Simulation summary

GdMoN3 (space group C2/c) by r2SCAN -> formation energy per atom -1.07 eV atom⁻¹
orthorhombic Sr2ZnSn3 (space group No. 25) by r2SCAN -> L* value 74, CIE a* -5, yellowness (b*) 0.00, CIELAB chroma C* 5
CrSb2 (space group I4/mcm) by MACE-MPA-0 (machine-learned potential) -> atomic volume 21.0 A^3/atom; vs experiment: CrSb2 (Pnnm): volume 22.59 Å³/atom (diffraction)
orthorhombic SmScO3 (space group No. 62) by the study of doping limits (r2SCAN, against HSE06's band edges) -> n-type pinning energy below the CBM 0.633 eV, p-type doping limit above the VBM 0.69 eV
rhombohedral SrSe (space group No. 160) by r2SCAN+rVV10 -> me* (∥ ab) 0.48 m_e, conduction-band effective mass along c 0.83 m_e
FeSi-type RuGe, hydrogen at an interstitial site (H_i), optimal growth conditions for forming the defect by r2SCAN with HSE06 band edges (remark: further charges may be stable) -> defect formation energy of the +1 charge state for EF at the valence band edge 0.93 eV
trigonal TlFeIrO6 (space group No. 149) by HSE06 -> maximum absolute site-projected moment within Fe spheres 3.99 μB, maximum absolute site-projected moment within Ir spheres 1.14 μB, maximum absolute site-projected moment within O spheres 0.25 μB
LiYF4(101) covered by Hf(0001) by r2SCAN+rVV10 with HSE06 band edges -> Ec − EF at the interface 3.16 eV
olivine LiNiPO4 by RPBE -> unit cell dimension a 10.255 Å, unit-cell parameter b 6.020 Å, lattice constant c 4.780 Å; vs experiment: a = 10.036, b = 5.856, c = 4.676 Å (powder X-ray diffraction, on the paper's own axes)
cubic ZrRuTe (space group No. 216), +2.4% axial strain in the [111] direction by r2SCAN -> E(ε) − E(0) 5.868 meV/atom, σ (uniaxial, tension positive) 3.792 GPa
chalcopyrite MgSiN2 by r2SCAN -> EFG Vzz (N) 2.26 ×10²¹ V/m², EFG asymmetry parameter η at the N site 0.61, N quadrupolar coupling constant CQ (absolute value) 1.12 MHz, highest nuclear quadrupole resonance frequency of nitrogen 1.01 MHz
α-Pt2Si(100)/cubic GaSb(100) by r2SCAN+rVV10 with HSE06 band edges (remark: this method failed a lab check: a barrier's change between two metals on one substrate) -> Ec − EF at the interface 0.431 eV, EF − Ev at the interface 0.183 eV